At the PBEsol level, pyrite-type PtSb₂ [#205] shows a lowest Γ-point phonon frequency excluding acoustic modes (imaginary reported as negative) of 74.01 1/cm, a direction-averaged CLTE at 300 K of 7.987 ppm/°C, a Grüneisen parameter at 300 K of 1.637, an isobaric heat capacity Cp at T = 300 K of 72.96 J/(mol K) and a S(298.15 K) of 111.09 J/(mol K). Measurements on it find a heat capacity of 68.6 J/(mol K) (298.15 K).
According to PET-OMAD-S (machine-learned potential), hexagonal Ag₂O [#164] has a lowest Γ-point phonon frequency excluding acoustic modes (imaginary reported as negative) of 126.2 1/cm, a direction-averaged CLTE at 300 K of 11.99 ppm/°C, a linear thermal expansion coefficient perpendicular to the c axis at 300 K of -8.752 ppm/°C, a linear thermal expansion coefficient parallel to the c axis at 300 K of 53.49 ppm/°C, a Grüneisen parameter at 300 K of 1.483 and an isobaric heat capacity Cp at T = 300 K of 71.10 J/(mol K). In experiments on Ag2O (Pn-3m), the heat capacity is 65.86 J/(mol K) (298 K).
At the PET-OMAD-S (machine-learned potential) level, Al1 As1 In2 P2 [#119] shows a lowest Γ-point phonon frequency excluding acoustic modes (imaginary reported as negative) of 53.28 1/cm, a direction-averaged CLTE at 300 K of 4.180 ppm/°C, a Grüneisen parameter at 300 K of 0.544, an isobaric heat capacity Cp at T = 300 K of 135.24 J/(mol K) and a S(298.15 K) of 186.90 J/(mol K).
According to PET-OMAD-S (machine-learned potential), As2 Nb1 [#12] has a lowest Γ-point phonon frequency excluding acoustic modes (imaginary reported as negative) of 131.1 1/cm, a direction-averaged CLTE at 300 K of 8.157 ppm/°C, a Grüneisen parameter at 300 K of 1.371, an isobaric heat capacity Cp at T = 300 K of 70.59 J/(mol K) and a S(298.15 K) of 90.78 J/(mol K).
According to PET-OMAD-S (machine-learned potential), ordered Sc₀.₅Ga₀.₅N [#166] has a lowest Γ-point phonon frequency excluding acoustic modes (imaginary reported as negative) of 147.0 1/cm, a direction-averaged CLTE at 300 K of 9.102 ppm/°C, a linear thermal expansion coefficient perpendicular to the c axis at 300 K of 9.915 ppm/°C, a linear thermal expansion coefficient parallel to the c axis at 300 K of 7.476 ppm/°C, a Grüneisen parameter at 300 K of 1.900 and an isobaric heat capacity Cp at T = 300 K of 39.44 J/(mol K).
At the PBEsol level, nitratine (NaNO₃) [#167] shows a lowest Γ-point phonon frequency excluding acoustic modes (imaginary reported as negative) of 68.01 1/cm, a direction-averaged CLTE at 300 K of 38.18 ppm/°C, a Grüneisen parameter at 300 K of 1.391, an isobaric heat capacity Cp at T = 300 K of 87.05 J/(mol K) and a S(298.15 K) of 112.70 J/(mol K). Experiment gives NaNO3 (R-3c) a heat capacity of 92.9 J/(mol K) (298.15 K, evaluated compilation) and a standard entropy of 27.8 cal/(mol K) (soda niter, 298 K).
At the PBEsol level, O1 Ti1 [#194] shows a lowest Γ-point phonon frequency excluding acoustic modes (imaginary reported as negative) of 248.1 1/cm, a direction-averaged CLTE at 300 K of 9.896 ppm/°C, a linear thermal expansion coefficient perpendicular to the c axis at 300 K of 14.77 ppm/°C, a linear thermal expansion coefficient parallel to the c axis at 300 K of 0.149 ppm/°C, a Grüneisen parameter at 300 K of 2.110 and an isobaric heat capacity Cp at T = 300 K of 40.12 J/(mol K). Measurements on O1 Ti1 (cubic, Fm-3m) find a linear thermal expansion coefficient of 7.6 10⁻⁶/K (293 to 333 K, quenched from 1000 C, vacancy-containing, X-ray powder diffraction). Measurements on O1 Ti1 (halite type, Fm-3m) find a linear thermal expansion coefficient of 9.19 10⁻⁶/K. Measurements on O1 Ti1 (phase not stated) find a linear thermal expansion coefficient of 9.06 10⁻⁶/K (298 to 773 K). Measurements on O1 Ti1 (α) find a heat capacity of 9.55 cal/(mol K) (298 K).
At the PET-OMAD-S (machine-learned potential) level, C2 Si1 Ta1 [#156] shows a lowest Γ-point phonon frequency excluding acoustic modes (imaginary reported as negative) of 133.5 1/cm, a direction-averaged CLTE at 300 K of 2.865 ppm/°C, a Grüneisen parameter at 300 K of 0.741, an isobaric heat capacity Cp at T = 300 K of 68.12 J/(mol K) and a S(298.15 K) of 65.48 J/(mol K).
According to PBEsol, Al1 Ga2 P3 [#119] has a lowest Γ-point phonon frequency excluding acoustic modes (imaginary reported as negative) of 96.10 1/cm, a direction-averaged CLTE at 300 K of 4.288 ppm/°C, a Grüneisen parameter at 300 K of 0.624, an isobaric heat capacity Cp at T = 300 K of 128.88 J/(mol K) and a S(298.15 K) of 147.72 J/(mol K).
At the PBEsol level, white tin (Sn) (under an applied pressure of 4.5 GPa) shows a lowest Γ-point phonon frequency excluding acoustic modes (imaginary reported as negative) of 48.72 1/cm, a direction-averaged CLTE at 300 K of 13.17 ppm/°C, a linear thermal expansion coefficient perpendicular to the c axis at 300 K of 8.483 ppm/°C, a linear thermal expansion coefficient parallel to the c axis at 300 K of 22.55 ppm/°C, a Grüneisen parameter at 300 K of 1.864 and an isobaric heat capacity Cp at T = 300 K of 25.27 J/(mol K). Experimentally, Sn (I41/amd) at ambient pressure has a Grüneisen parameter of 2.25 (298 K, from compiled expansion). Experimentally, Sn (white, I41/amd) at ambient pressure has a linear thermal expansion coefficient of 16.5 10⁻⁶/K (in the basal plane, 293 K) and a heat capacity of 26.9 J/(mol K) (293 K). Experimentally, Sn (β (tetragonal), I41/amd) at ambient pressure has a linear thermal expansion coefficient of 23 10⁻⁶/K. Experimentally, Sn (β, I41/amd) at ambient pressure has a linear thermal expansion coefficient of 30.5 10⁻⁶/K (single crystal, along c, 293 K).
According to PBEsol, O3-NaRhO2 [R-3m] has a lowest Γ-point phonon frequency excluding acoustic modes (imaginary reported as negative) of 175.1 1/cm, a direction-averaged CLTE at 300 K of 11.17 ppm/°C, a Grüneisen parameter at 300 K of 1.390, an isobaric heat capacity Cp at T = 300 K of 78.96 J/(mol K) and a S(298.15 K) of 71.12 J/(mol K).
According to PET-OMAD-S (machine-learned potential), AlB2-type TiB₂ has a lowest Γ-point phonon frequency excluding acoustic modes (imaginary reported as negative) of 503.1 1/cm, a direction-averaged CLTE at 300 K of 5.774 ppm/°C, a linear thermal expansion coefficient perpendicular to the c axis at 300 K of 2.242 ppm/°C, a linear thermal expansion coefficient parallel to the c axis at 300 K of 12.84 ppm/°C, a Grüneisen parameter at 300 K of 1.422 and an isobaric heat capacity Cp at T = 300 K of 44.46 J/(mol K). As measured, it has a linear thermal expansion coefficient of 8.1 10⁻⁶/K (298 to 1573 K), a linear thermal expansion coefficient of 6.6 10⁻⁶/K (hexagonal, in the basal plane, 298 to 1273 K), a linear thermal expansion coefficient of 8.5 10⁻⁶/K (along c, 300 K, high-temperature X-ray powder diffraction) and a heat capacity of 44.15 J/(mol K) (298.15 K).
According to PET-OMAD-S (machine-learned potential), Ru2 Si2 Y1 [#139] has a lowest Γ-point phonon frequency excluding acoustic modes (imaginary reported as negative) of 134.4 1/cm, a direction-averaged CLTE at 300 K of 7.772 ppm/°C, a Grüneisen parameter at 300 K of 1.519, an isobaric heat capacity Cp at T = 300 K of 111.30 J/(mol K) and a S(298.15 K) of 133.70 J/(mol K).
At the PET-OMAD-S (machine-learned potential) level, minrecordite CaZnC₂O₆ shows a lowest Γ-point phonon frequency excluding acoustic modes (imaginary reported as negative) of 121.6 1/cm, a direction-averaged CLTE at 300 K of 7.295 ppm/°C, a Grüneisen parameter at 300 K of 0.805, an isobaric heat capacity Cp at T = 300 K of 161.4 J/(mol K) and a S(298.15 K) of 177.8 J/(mol K).
At the PBEsol level, C3 Ti2 V1 [#139] shows a lowest Γ-point phonon frequency excluding acoustic modes (imaginary reported as negative) of 259.0 1/cm, a direction-averaged CLTE at 300 K of 6.500 ppm/°C, a Grüneisen parameter at 300 K of 1.830, an isobaric heat capacity Cp at T = 300 K of 105.18 J/(mol K) and a S(298.15 K) of 81.24 J/(mol K).
At the PET-OMAD-S (machine-learned potential) level, GaAlP2 [P-4m2] shows a lowest Γ-point phonon frequency excluding acoustic modes (imaginary reported as negative) of 87.73 1/cm, a direction-averaged CLTE at 300 K of 3.848 ppm/°C, a Grüneisen parameter at 300 K of 0.532, an isobaric heat capacity Cp at T = 300 K of 85.52 J/(mol K) and a S(298.15 K) of 97.28 J/(mol K).